According to r²SCAN+rVV10 and r²SCAN, cubic ordered InAs0.75P0.25 in No. 215 has a mean electronic permittivity of 12.07.

As measured, unstrained SiC (R3m) has a volume of 10.33 Å³/atom (diffraction). At the DFT (LDA) level, trigonal silicon carbide in No. 156 (biaxially strained by +3% in the (11-20) plane) shows a volume of 10.8 Å³ per atom.